First-principles data

lanthanum aluminate (I4/mcm, tetragonal) by r2SCAN shifted to the HSE06 gap => long-wavelength limit of the optical refractive index n∞ 2.03, high-frequency dielectric constant ε∞ 4.11, real part of the complex refractive index at 589 nm 2.06, Δn (long-wavelength limit) 0.016, birefringence value (Δn) at λ = 589 nm 0.017, Vd 45; vs measured: LaAlO3 (R-3c): refractive index = 2 (at 1240 nm, spectroscopic ellipsometry); LaAlO3 (phase not stated): electronic permittivity = 4
Lu2(CN2)3 (R-3c) by r2SCAN shifted to the HSE06 gap => long-wavelength limit of the optical refractive index n∞ 1.93, high-frequency dielectric constant ε∞ 3.71, real part of the complex refractive index at 589 nm 1.98, Δn (long-wavelength limit) 0.579, birefringence value (Δn) at λ = 589 nm 0.637, Vd 27
C5H7Br3N2 (P21/c, monoclinic) by r2SCAN+rVV10 shifted to the HSE06 gap => long-wavelength limit of the optical refractive index n∞ 1.80, high-frequency dielectric constant ε∞ 3.24, real part of the complex refractive index at 589 nm 1.84, Δn (long-wavelength limit) 0.204, birefringence value (Δn) at λ = 589 nm 0.225, Vd 29
C5H4Cl2Cu3N3 (P21/m) by r2SCAN+rVV10 shifted to the HSE06 gap => long-wavelength limit of the optical refractive index n∞ 2.02, high-frequency dielectric constant ε∞ 4.06, real part of the complex refractive index at 589 nm 2.16, Δn (long-wavelength limit) 0.390, birefringence value (Δn) at λ = 589 nm 0.528, direct absorption onset at α = 1 μm⁻¹ 2.21 eV